| formula | symmetry | case | experiment | functional | remark | result |
|---|---|---|---|---|---|---|
| NiAs-type PtSb | P63/mmc | - | - | LDA | - | lowest optical phonon at the zone centre (negative if imaginary) 54.61 cm⁻¹ |
| Zr$_{2}$CN | R$\bar{3}$m | - | - | r2SCAN | - | density 6.88 g/cm³; cohesive energy 7.47 eV/atom; states at Fermi level 0.25 per eV per atom |
| CdMg$_{2}$N$_{2}$ | P$\bar{3}$m1 | - | - | CHGNet 0.3.0+D3(BJ) (machine-learned potential) | - | lowest optical phonon at the zone centre (negative if imaginary) 111.7 cm⁻¹ |
| ordered Cd$_{0.25}$Zn$_{0.75}$O | P$\bar{4}$3m | - | - | MS2 | doubtful: the gap is so narrow that the bands may be inverted | mean electron mass 0.06 m_e |
| YTiGa | P4/nmm | - | - | PET-OMat-S (machine-learned potential) | - | lowest optical phonon at the zone centre (negative if imaginary) 92.58 cm⁻¹ |
| Hf$_{4}$Ni$_{4}$SnGe$_{3}$ | P$\bar{4}$3m | - | - | PET-OMAD-S (machine-learned potential) | - | transverse speed of sound in a polycrystal 2.639 km/s; elastic Debye temperature 341.9 K |
| Ti$_{2}$RuCu | P4mm | - | - | PET-OMat-S (machine-learned potential) | - | elastic constant C44 78.77 GPa; Poisson's ratio (Hill average) 0.323; longitudinal speed of sound in a polycrystal 5.612 km/s; transverse speed of sound in a polycrystal 2.869 km/s; elastic Debye temperature 391.5 K |
| LaBi$_{3}$S$_{6}$ | Pmn2$_{1}$ | - | - | r2SCAN+rVV10 | - | static permittivity 84.8 |
| Li$_{2}$WO$_{4}$ | I$\bar{4}$ | - | Li2WO4 (R-3): refractive index 1.658 (powder, at 589 nm, in the basal plane, grain immersion) | r2SCAN, of the electrons alone, at long wavelengths | - | refractive index 1.643; birefringence 0.065 |
| TlHgF | P4mm | - | - | r2SCAN with spin-orbit coupling | - | spin splitting at the conduction edge in r2SCAN 31 meV; share of the valence edge's spins on one axis in r2SCAN 50 %; spin splitting at the valence edge in r2SCAN 4 meV; Rashba coefficient of the valence edge in r2SCAN 0.31 eV Å; valley splitting of the valence edge in r2SCAN 0.000 meV |
| Bi4Sb2Te9 | C2/m | sheet, 1 layer | - | PBE+D3(BJ) | - | cleavage energy 0.45 J/m2 |
| hexagonal ZnS | - | under uniaxial strain of +2.4% in the [0001] direction | - | LDA | - | energy relative to the unstrained cell 4.211 meV/atom; uniaxial stress, positive in tension 3.056 GPa |